Sc8Au6CdIn [C2/m] was studied in DFT-PBEsol, where its density of states within about 0.4 eV of the Fermi energy equals 0.871 states/eV per atom.
Within DFT-PBEsol, MgWO4 [P21/c] is found to have an average volume per atom of 27.1 Å^3/atom. Experimentally, MgWO4 (P2/c) has a volume of 11.00 Å³/atom (diffraction).
Y2Zn5Al3 [Ibam] was studied in DFT (r2SCAN), where its electron occupation of the 4d subshell per yttrium atom equals 2.5, its yttrium 4d band centre (filled states only, Fermi level at zero) equals -2.03 eV, its electron occupation of the 3d subshell per zinc atom equals 9.9, its zinc 3d band centre (filled states only, Fermi level at zero) equals -7.64 eV, its electron occupation of the 3p subshell per aluminum atom equals 3.0 and its aluminum 3p band centre (filled states only, Fermi level at zero) equals -2.90 eV.
Within DFT (r2SCAN), BaTiSi3O9 [P-6c2] is found to have a C11 of 196 GPa, a C12 of 69.3 GPa, a C13 of 84.0 GPa, a C33 of 223 GPa and a C44 of 59.4 GPa.
ScPt2Ag [P4/mmm] was studied in DFT (r2SCAN), where its density of states at the Fermi level with spin-orbit coupling equals 0.16 per eV per atom.
Within DFT (r2SCAN), Hf2Ti3Co2Pd13 [P4/mmm] (remark: the magnetic order is undecided) is found to have a net magnetization of 0.07 μB per atom.
Within DFT (r2SCAN), La8Sn5Sb [I-4] is found to have a rigidity modulus of 27.0 GPa, an elastic modulus (E) of 68.7 GPa, a ν of 0.27, a ρ_calc of 6.40 g/cc, a bulk modulus under hydrostatic loading of 50.0 GPa and an elastic anisotropy (universal index) of 0.18.
Cs3SCl [Pnma] was studied in DFT (r2SCAN), where its computed band gap equals 1.77 eV.
Within hybrid DFT (HSE06), CuNi9O10 [P-1] is found to have a computed band gap of 2.82 eV.
Li replacing Mg in Ba2MgBi2 [Cmc21] (in the growth that favours it most) was studied in r2SCAN+rVV10 with HSE06 band edges, where its formation energy ΔEf with the Fermi level at the center of the bandgap equals 0.24 eV.
VPd9Sn2 [P4/mmm] was studied in DFT (r2SCAN), where its density of states at the Fermi level with spin-orbit coupling equals 0.30 per eV per atom.
YScMgRu [P4mm] was studied in DFT (r2SCAN), where its bare conduction-electron plasma energy Ep equals 3.50 eV, its smallest eigenvalue of the unscreened plasma frequency tensor equals 3.06 eV, its lowest plasmon energy equals 11.47 eV, its solar absorptivity of the opaque material equals 44 %, its visible transmittance T_vis at a film thickness of 10 nm equals 25 % and its width of the hyperbolic region equals 0.00 eV.
Holes in Ba3(BO3)P [P63/mmc] was studied in HSE06 with spin–orbit coupling, where its Seebeck coefficient at 600 K and a carrier concentration of 1e+18 cm⁻³ equals 691 uV/K, its Seebeck coefficient at 600 K and a carrier concentration of 1e+19 cm⁻³ equals 492 uV/K, its Seebeck coefficient at 600 K and a carrier concentration of 1e+20 cm⁻³ equals 293 uV/K and its Seebeck coefficient at 600 K and a carrier concentration of 1e+21 cm⁻³ equals 87 uV/K.
Mg4TaNbN6 [Cm] was studied in hybrid DFT (HSE06) (remark: doubtful: it includes the strain energy of another functional's geometry), where its energy of mixing ΔE_mix (reference states: Mg2TaN3 and Mg2NbN3, both in space group Cmc21) equals 13.52 meV per atom.
Within DFT (r2SCAN), LiGaW2O8 [P2/c] is found to have a formation energy relative to the convex hull of 7 meV per atom, a cohesive energy of the solid of 5.90 eV atom⁻¹, a ρ_calc of 7.39 g/cc and a formation energy per atom including spin-orbit coupling of -2.296 eV atom⁻¹.
Within r2SCAN+rVV10, a LaS(100)/Ho2O3(110) stack is found to have a shortest nearest-neighbor distance across the interface of 2.42 Å and an interface dipole barrier of 0.878 eV.
CaLa3Ti4O12 [Pm] was studied in r2SCAN+U, where its maximum spin moment within an atomic sphere equals 0.61 Bohr magnetons and its energy difference E_non-AM − EAM between the most stable non-altermagnetic and altermagnetic orders equals -59 meV per magnetic atom.
Within DFT (r2SCAN), MnPd2Pt9 [P4/mmm] is found to have an average volume per atom of 15.1 Å^3/atom.
Within r2SCAN with HSE06 band edges, a Sc-on-Cu antisite in CuScHfSe4 [Imma] (in the growth that favours it most) (remark: further charges may be stable) is found to have a formation energy in the +2 charge state with the Fermi level at the valence band maximum of -0.04 eV, a formation energy in the +1 charge state with the Fermi level at the valence band maximum of 0.52 eV and a formation energy in the 0 charge state with the Fermi level at the valence band maximum of 1.10 eV.
Within r2SCAN+rVV10, the (001) surface of Na(H3PO4)(HSO4) [P21] (ending in O over Na) is found to have a computed E_gap at the surface of 6.26 eV.
Within DFT (r2SCAN), Cr3CoB3 [Cmcm] is found to have a 3d-projected local density of states at the Fermi level per eV per chromium atom of 0.80, a 3d-projected local density of states at the Fermi level per eV per cobalt atom of 0.77 and a 2p-projected local density of states at the Fermi level per eV per boron atom of 0.079.
Within r2SCAN+rVV10, Cs4KTl3Br8 [R-3m] is found to have an electron occupation of the 5p subshell per cesium atom of 6.0, a cesium 5p band centre (filled states only, valence band top at zero) of -7.09 eV, an electron occupation of the 3p subshell per potassium atom of 6.0, a potassium 3p band centre (filled states only, valence band top at zero) of -12.22 eV, an electron occupation of the 6s subshell per thallium atom of 2.0 and a thallium 6s band centre (filled states only, valence band top at zero) of -3.28 eV.
Li4FeWTe2O12 [P1] was studied in r2SCAN+U, where its average volume per atom equals 10.1 Å^3/atom.
Ba2Cu2VF12 [P-1] was studied in r2SCAN+U, where its C11 equals 82.9 GPa, its C12 equals 45.6 GPa, its C13 equals 48.1 GPa, its C22 equals 83.0 GPa, its C23 equals 41.3 GPa and its C33 equals 82.8 GPa.